{"compound": "tetragonal NdZnSbO", "space_group": "P4/nmm", "method": "self-consistent phonons (a learned potential corrected by r2SCAN, on DFT's structure as the potential relaxed it when warm)", "dynamical stabilization temperature (SCPH, r2SCAN-corrected potential) [K]": 0.0, "lowest static phonon frequency among unit-cell-doubling modes at room temperature from SCPH using an r²SCAN-corrected interatomic potential [cm⁻¹]": 21, "static SCPH frequency of the lowest zone-center optical mode at room temperature using an r2SCAN-corrected MLIP [cm⁻¹]": 54, "lowest optical phonon frequency at q = 0 in the static limit, if the mode is polar, at room temperature from SCPH with a machine-learned potential corrected to r2SCAN [cm⁻¹]": 54, "lowest static phonon frequency in the supercell at room temperature (SCPH, r2SCAN-corrected potential) [cm⁻¹]": 21, "SCPH phonon entropy S_ph(300 K) from an ML potential with an r²SCAN correction [J/(mol K)]": 138.8}
{"compound": "cubic Na3Bi", "method": "self-consistent phonons (a learned potential corrected by r2SCAN+rVV10, on DFT's structure as the potential relaxed it when warm)", "dynamical stabilization temperature (SCPH, r2SCAN-corrected potential) [K]": 0.0, "lowest static phonon frequency among unit-cell-doubling modes at room temperature from SCPH using an r²SCAN-corrected interatomic potential [cm⁻¹]": 29, "static SCPH frequency of the lowest zone-center optical mode at room temperature using an r2SCAN-corrected MLIP [cm⁻¹]": 81, "lowest optical phonon frequency at q = 0 in the static limit, if the mode is polar, at room temperature from SCPH with a machine-learned potential corrected to r2SCAN [cm⁻¹]": 81, "lowest static phonon frequency in the supercell at room temperature (SCPH, r2SCAN-corrected potential) [cm⁻¹]": 23, "SCPH phonon entropy S_ph(300 K) from an ML potential with an r²SCAN correction [J/(mol K)]": 175.6, "experiment": "Na3Bi (P63/mmc): standard entropy = 160 J/(mol K) (298 K)"}
{"compound": "trigonal SrCu2GeS4", "space_group": "P3221", "method": "self-consistent phonons (a learned potential corrected by r2SCAN, on DFT's structure as the potential relaxed it when warm)", "dynamical stabilization temperature (SCPH, r2SCAN-corrected potential) [K]": 0.0, "lowest static phonon frequency among unit-cell-doubling modes at room temperature from SCPH using an r²SCAN-corrected interatomic potential [cm⁻¹]": 29, "static SCPH frequency of the lowest zone-center optical mode at room temperature using an r2SCAN-corrected MLIP [cm⁻¹]": 47, "lowest static phonon frequency in the supercell at room temperature (SCPH, r2SCAN-corrected potential) [cm⁻¹]": 29, "SCPH phonon entropy S_ph(300 K) from an ML potential with an r²SCAN correction [J/(mol K)]": 256.8, "SCPH lattice vibrational free energy at room temperature (r2SCAN-corrected machine-learned force field) [meV per atom]": -15.6}
{"compound": "distorted antiperovskite Ca3AsN", "method": "self-consistent phonons (a learned potential corrected by r2SCAN, on DFT's structure as the potential relaxed it when warm)", "dynamical stabilization temperature (SCPH, r2SCAN-corrected potential) [K]": 0.0, "lowest static phonon frequency among unit-cell-doubling modes at room temperature from SCPH using an r²SCAN-corrected interatomic potential [cm⁻¹]": 27, "static SCPH frequency of the lowest zone-center optical mode at room temperature using an r2SCAN-corrected MLIP [cm⁻¹]": 24, "lowest static phonon frequency in the supercell at room temperature (SCPH, r2SCAN-corrected potential) [cm⁻¹]": 24, "SCPH phonon entropy S_ph(300 K) from an ML potential with an r²SCAN correction [J/(mol K)]": 149.0, "SCPH lattice vibrational free energy at room temperature (r2SCAN-corrected machine-learned force field) [meV per atom]": -6.6}
{"compound": "rock-salt PbTe", "space_group": "Fm-3m", "method": "self-consistent phonons (a learned potential corrected by r2SCAN+rVV10, on DFT's structure as the potential relaxed it when warm)", "dynamical stabilization temperature (SCPH, r2SCAN-corrected potential) [K]": 0.0, "lowest static phonon frequency among unit-cell-doubling modes at room temperature from SCPH using an r²SCAN-corrected interatomic potential [cm⁻¹]": 26, "static frequency of the lowest optical mode at the zone's centre at 300 K by SCPH as relaxed by a learned potential corrected to r2SCAN+rVV10 (negative if imaginary) [cm⁻¹]": 41, "lowest optical phonon frequency at q = 0 in the static limit, if the mode is polar, at room temperature from SCPH with a machine-learned potential corrected to r2SCAN [cm⁻¹]": 41, "lowest static phonon frequency in the supercell at room temperature (SCPH, r2SCAN-corrected potential) [cm⁻¹]": 20, "SCPH phonon entropy S_ph(300 K) from an ML potential with an r²SCAN correction [J/(mol K)]": 108.8, "experiment": "standard entropy = 110 J/(mol K) (298.15 K, evaluated compilation)"}
{"compound": "α-BaZn2As2", "space_group": "Pnma", "method": "self-consistent phonons (a learned potential corrected by r2SCAN, on DFT's structure as the potential relaxed it when warm)", "dynamical stabilization temperature (SCPH, r2SCAN-corrected potential) [K]": 0.0, "lowest static phonon frequency among unit-cell-doubling modes at room temperature from SCPH using an r²SCAN-corrected interatomic potential [cm⁻¹]": 32, "static SCPH frequency of the lowest zone-center optical mode at room temperature using an r2SCAN-corrected MLIP [cm⁻¹]": 48, "lowest static phonon frequency in the supercell at room temperature (SCPH, r2SCAN-corrected potential) [cm⁻¹]": 32, "SCPH phonon entropy S_ph(300 K) from an ML potential with an r²SCAN correction [J/(mol K)]": 196.0, "SCPH lattice vibrational free energy at room temperature (r2SCAN-corrected machine-learned force field) [meV per atom]": -41.3}